r²SCAN predicts that SrHgSbF [P4/nmm] has a formation energy of -1.82 eV/atom.

r²SCAN predicts that AuAgMn2 [I4/mmm, no. 139] has a root-mean-square Fermi velocity of 7.07 10⁵ m/s.

PBE gives PdPtAs [P-62m] a density of 12.67 g/cm³, an energy above competing phases of 86 meV/atom, a cohesive energy of 4.32 eV/atom and a states at Fermi level of 0.58 per eV per atom.

r²SCAN predicts that SnRbBr3 [Pnma, no. 62] has a density of 3.98 g/cm³, an energy above competing phases of 13 meV/atom and a cohesive energy of 2.92 eV/atom.

r²SCAN predicts that Heusler GaVCo2 has an energy of the cheapest swap of two unlike atoms of 1.39 eV.

PW91 predicts that a (001)-oriented surface of PdHfSi [Pnma, no. 62] (t_film = 15.2 Å) (remark: doubtful: it includes the strain energy of another functional's geometry) has a surface energy of 2.41 J/m2.

Tersoff (force field) gives 2H-SiC ((10-10)-plane biaxial strain: -0.5%) a volume of 10.0 Å³/atom. Experiment gives unstrained SiC (P63mc) a volume of 10.34 Å³/atom (diffraction).

r²SCAN gives Cr2NiSe2S2 [C2/m, no. 12] a hole mass in the heaviest direction of 1.80 mₑ, a holes' distance to the next band at their edge of 0.25 eV, an electrons' least distance to the next band, among the states near their edge of 0.28 eV and a holes' least distance to the next band, among the states near their edge of 0.08 eV.

PET-OMat-S (machine-learned potential) gives Cu2Ir [I4/mmm, no. 139] a shear modulus (Hill average) of 67.71 GPa, a Young's modulus (Hill average) of 182.2 GPa, an elastic constant C11 of 287.9 GPa, an elastic constant C12 of 151.2 GPa, an elastic constant C13 of 174.9 GPa and an elastic constant C33 of 210.0 GPa.

LDA gives PdK2BrCl3 [Amm2, no. 38] an electron effective mass of 0.84 m_e.

r²SCAN predicts that MgTlLiTe2 [Pmm2, no. 25] has a magnetic moment of 0.00 μB/atom.

a fit to the RPA's screening (on r²SCAN's bands) gives Ag3CsSe2 [C2/m, no. 12] an inverse range of the screening of 1.25 Å⁻¹.

PBE+D3(BJ) gives K4HI3 [P4/mmm, no. 123] (remark: doubtful) a hole mass (harmonic mean over directions) of 9.243 m_e.

LDA gives niningerite (MgS) a bulk modulus of 84 GPa. Experiment gives it a bulk modulus of 78.9 GPa.

r²SCAN+rVV10 gives TaAgTl2Te4 [I-42m, no. 121] a volume of 31.6 Å³/atom.

r²SCAN+D3(BJ) predicts that a freestanding sheet of ordered In0.5Ga0.5S0.5Se0.5 [P3m1, no. 156] (2-layer-thick film) (remark: doubtful) has a surface electron affinity of 4.88 eV.

PET-OMAD-S (machine-learned potential) gives Be [P63/mmc] (at 4.5 GPa) a bulk modulus of 138 GPa. In the lab, Be (hcp, P63/mmc) at ambient pressure shows a bulk modulus of 110 GPa (298 K, annealed).

PBE predicts that CsTa3O6(SeO3)2 [P-3m1] has a density of 5.72 g/cm³, an energy above competing phases of -75 meV/atom and a cohesive energy of 5.92 eV/atom.

r²SCAN predicts that Th6PtAu2 [P-62m] has a density of 13.31 g/cm³, an energy above competing phases of 39 meV/atom, a cohesive energy of 5.91 eV/atom and a states at Fermi level of 1.10 per eV per atom.

HSE06 gives Na2O2 [P-62m] a formation energy of -1.06 eV/atom. Measurements on it find a formation enthalpy of -504.6 kJ/mol (298 K).

PBEsol predicts that SnPdAuIn [P3m1, no. 156] has a lowest optical phonon at the zone centre (negative if imaginary) of 83.50 cm⁻¹, a resistivity from phonons at 300 K (in the basal plane) of 9.537 μΩ cm, a resistivity from phonons at 300 K (along c) of 21.25 μΩ cm, an electron-phonon coupling constant λ of 0.550 and an electrons' mean free path at 300 K of 9.082 nm.

G0W0 with spin-orbit coupling predicts that SbSiTe3 [R-3] has a calculated band gap of 0.79 eV. In experiments on SbSiTe3 (R-3), the band gap is 0.6 eV (powder, optical absorption edge).

PBEsol gives body-centered cubic Rb an electron-phonon coupling constant λ of 0.167 and an electrons' mean free path at 300 K of 18.75 nm.

an optimally tuned hybrid with spin-orbit coupling gives InHg2Se3I [P2_1, no. 4] a calculated band gap of 1.64 eV.

LDA gives Pb2PdLa [P4/mmm, no. 123] (remark: doubtful: the cell and its end members may not have kept one structure) an energy of mixing from LaPb3 and LaPd3 in the Pm-3m structure of 161.0 meV/atom.

r²SCAN gives V2ZnO6 [R3, no. 146] a formation energy of -2.24 eV/atom.

mBJ predicts that PbMg3Se4 [P-43m, no. 215] has a hole mass (harmonic mean over directions) of 0.923 m_e.

HSEsol predicts that K2HfCl6 [P-31m] has a calculated least direct gap of 5.65 eV, a density of 2.81 g/cm³ and an energy above competing phases of 58 meV/atom.

MEAM (force field) gives rocksalt NbC [Fm-3m, no. 225] ((001)-plane biaxial strain: -0.8%) an energy relative to the unstrained cell of 2.849 meV/atom and a mean in-plane stress, positive in tension of -4.894 GPa.

PBEsol predicts that SnN3 [R-3m, no. 166] (remark: without LO-TO splitting) has a highest zone-center phonon of 996 cm-1.

r²SCAN+rVV10 predicts that the (001) surface of TlAl2AsS2 [P-4m2] has a surface semilocal ionisation energy of 4.02 eV and a surface semilocal electron affinity of 2.53 eV.

PET-OMAD-S (machine-learned potential) gives Mo2WTa [Fm-3m, no. 225] a formation energy of -0.12 eV/atom.